Formation energy: theory against experiment

As2O5 (P212121)
- calculated, PBE0: -1.127 eV/atom
- calculated, DFT (LDA): -1.399 eV/atom
- calculated, hybrid DFT (HSE06): -1.142 eV/atom
- calculated, DFT (PBEsol): -1.18 eV/atom
- calculated, DFT (r2SCAN): -1.209 eV/atom
- measured: -221.1 kcal/mol, or -1.37 eV/atom (formation enthalpy, 298 K)
- measured: -924.9 kJ/mol, or -1.369 eV/atom (formation enthalpy)
- measured: -217.9 kcal/mol, or -1.35 eV/atom (formation enthalpy, 291 K)

cubic K2ReBr6 (Fm-3m)
- calculated, DFT (PBE): -0.988 eV/atom
- measured: -1036 kJ/mol, or -1.193 eV/atom (formation enthalpy, single crystal, 298 K)

HgO (P3121)
- calculated, hybrid DFT (HSE06): -0.281 eV/atom
- measured: -89.54 kJ/mol, or -0.464 eV/atom (formation enthalpy, red hexagonal)
- measured: -90.5 kJ/mol, or -0.469 eV/atom (formation enthalpy, yellow, hexagonal)
- measured: -90.18 kJ/mol, or -0.4673 eV/atom (formation enthalpy, trigonal, 298.15 K)

α-Si3N4
- calculated, PW91: -1.218 eV/atom
- calculated, DFT (r2SCAN): -1.28 eV/atom
- calculated, hybrid DFT (HSE06): -1.185 eV/atom
- calculated, DFT (PBE): -1.06 eV/atom
- calculated, DFT (PBEsol): -1.219 eV/atom
- measured: -828.9 kJ/mol, or -1.227 eV/atom (formation enthalpy, α)
- measured: -850.9 kJ/mol, or -1.26 eV/atom (formation enthalpy, α)

anatase TiO2 (I41/amd)
- calculated, DFT (LDA): -3.401 eV/atom
- calculated, DFT (PBE): -3.048 eV/atom
- calculated, DFT (r2SCAN): -3.332 eV/atom
- calculated, hybrid DFT (HSE06): -3.211 eV/atom
- calculated, DFT (PBEsol): -3.157 eV/atom
- measured: -939.7 kJ/mol, or -3.246 eV/atom (formation enthalpy, anatase, 298 K)
- measured: -938.7 kJ/mol, or -3.243 eV/atom (formation enthalpy, anatase, 298 K)

rock-salt CeS
- calculated, DFT (r2SCAN): -2.349 eV/atom
- calculated, r2SCAN+D3: -2.354 eV/atom
- calculated, MACE-MPA-0 (machine-learned potential): -2.039 eV/atom
- calculated, DFT (PBE): -2.056 eV/atom
- calculated, PBE+D3: -2.11 eV/atom
- measured: -459.4 kJ/mol, or -2.381 eV/atom (formation enthalpy, 298 K)

Zn3(PO4)2·4H2O (P-1)
- calculated, DFT (r2SCAN): -1.624 eV/atom
- measured: -4077.8 kJ/mol for Zn3(PO4)2(H2O)4, or -1.6905 eV/atom (formation enthalpy, parahopeite, 298 K)

D88 Zr5Si3
- calculated, PBE0: -0.932 eV/atom
- calculated, DFT (r2SCAN): -0.868 eV/atom
- calculated, DFT (PBE): -0.831 eV/atom
- calculated, DFT (PBEsol): -0.891 eV/atom
- calculated, DFT (LDA): -0.875 eV/atom
- measured: -146.7 kcal/mol, or -0.7952 eV/atom (formation enthalpy, 298 K)
- measured: -147 kcal/mol, or -0.797 eV/atom (formation enthalpy, 298 K)
- measured: -576.1 kJ/mol, or -0.7464 eV/atom (formation enthalpy, hexagonal)
- measured: -613 kJ/mol, or -0.794 eV/atom (formation enthalpy)

C40 NbSi2 (P6422)
- calculated, DFT (LDA): -0.643 eV/atom
- calculated, DFT (r2SCAN): -0.535 eV/atom
- calculated, DFT (PBEsol): -0.663 eV/atom
- calculated, DFT (PBE): -0.564 eV/atom
- calculated, MACE-MPA-0 (machine-learned potential): -0.567 eV/atom
- measured: -161 kJ/mol, or -0.557 eV per atom (formation enthalpy, at 298 K)

LaBi (Fm-3m)
- calculated, DFT (PBE): -1.066 eV/atom
- calculated, DFT (r2SCAN): -1.312 eV/atom
- calculated, DFT (PBEsol): -1.063 eV/atom
- calculated, the RPA on formation and cohesion (on PBEsol's orbitals): -1.17 eV/atom
- calculated, DFT (LDA): -1.075 eV/atom
- measured: -53 kcal/mol, or -1.15 eV/atom (formation enthalpy, NaCl type)

orthorhombic Cu2GeSe3 (Imm2)
- calculated, DFT (r2SCAN): -0.294 eV/atom
- calculated, DFT (PBEsol): -0.231 eV/atom
- calculated, hybrid DFT (HSE06): -0.351 eV/atom
- calculated, DFT (LDA): -0.229 eV/atom
- calculated, DFT (PBE): -0.251 eV/atom
- measured: -173.9 kJ/mol, or -0.3004 eV/atom (formation enthalpy, 298 K, EMF)
- measured: -174.5 kJ/mol, or -0.3014 eV/atom (formation enthalpy, 298 K, EMF)

L12 Ni3Ge
- calculated, DFT (r2SCAN): -0.244 eV/atom
- calculated, DFT (PBEsol): -0.344 eV/atom
- calculated, RPA@r2SCAN: -0.26 eV/atom
- calculated, DFT (LDA): -0.348 eV/atom
- calculated, DFT (PBE): -0.286 eV/atom
- measured: -117 kJ/mol, or -0.303 eV/atom (formation enthalpy)

LaZn13 (Fm-3c)
- calculated, DFT (r2SCAN): -0.248 eV/atom
- calculated, r2SCAN+rVV10: -0.25 eV/atom
- measured: -277.2 kJ/mol, or -0.2052 eV/atom (formation enthalpy, powder, 298 K, solution calorimetry in liquid tin)
- measured: -277 kJ/mol, or -0.205 eV per atom (formation enthalpy, at 298 K, by solution calorimetry in tin)

orthorhombic Na2CrO4 (Cmcm)
- calculated, PBE+U: -2.024 eV/atom
- calculated, DFT (PBE): -1.963 eV/atom
- calculated, revTPSS: -1.894 eV/atom
- measured: -1342.2 kJ/mol, or -1.9873 eV/atom (formation enthalpy, 298 K)
- measured: -319.8 kcal/mol, or -1.981 eV/atom (formation enthalpy, 298 K)

KH2AsO4 (I-42d)
- calculated, hybrid DFT (HSE06): -1.401 eV/atom
- calculated, DFT (r2SCAN): -1.46 eV/atom
- measured: -1180.7 kJ/mol, or -1.5296 eV/atom (formation enthalpy, 298 K)
- measured: -271.5 kcal/mol, or -1.472 eV/atom (formation enthalpy, 298 K)
- measured: -271.2 kcal/mol, or -1.47 eV/atom (formation enthalpy, 298 K)

hexagonal PtPb
- calculated, DFT (r2SCAN): -0.306 eV/atom
- calculated, DFT (PBE): -0.221 eV/atom
- calculated, hybrid DFT (HSE06): -0.358 eV/atom
- calculated, DFT (LDA): -0.225 eV/atom
- calculated, r2SCAN-L: -0.288 eV/atom
- measured: -69 kJ/mol, or -0.36 eV per atom (formation enthalpy, by direct synthesis calorimetry)